First-principles data

Formula, Space group, System, Functional, Volume [Å³ per atom], measured
NiSi₂ (nickel silicide), No. 58, -, TM, 13.1, NiSi2 (Fm-3m): volume = 13.17 Å³/atom (diffraction)
In2UO6, P321, -, DFT-r2SCAN, 13.4, -
Cu18Ga, R-3, -, DFT-r2SCAN, 11.6, -
Ti4AuZnC2, P-6m2, -, SevenNet-0 (machine-learned potential), 14.2, -
La₄O₂₄Te₃Ti₅, No. 1, -, DFT-r2SCAN, 13.4, -
Mg₃Sb₂ (magnesium antimonide), No. 12, -, r2SCAN+rVV10, 27.0, Mg3Sb2 (P-3m1): volume = 26.18 Å³/atom (diffraction)
ordered ScRu₂Ga₀.₅Al₀.₅, No. 123, -, DFT-r2SCAN, 14.8, -
Ni4CuAl3, P4/mmm, -, PET-OMat-S (machine-learned potential), 11.8, -
VMnCr intermetallic, No. 65, "superlattice, 1/1 stacking", DFT-r2SCAN, 11.5, -
AcInGa, P63mc, -, r2SCAN+rVV10, 28.8, -
V₈Rh intermetallic, No. 139, -1.2% strain applied along the [001] axis, HSEsol, 12.6, -
SrMg₂Bi₂ intermetallic, No. 139, -, DFT-r2SCAN, 31.0, -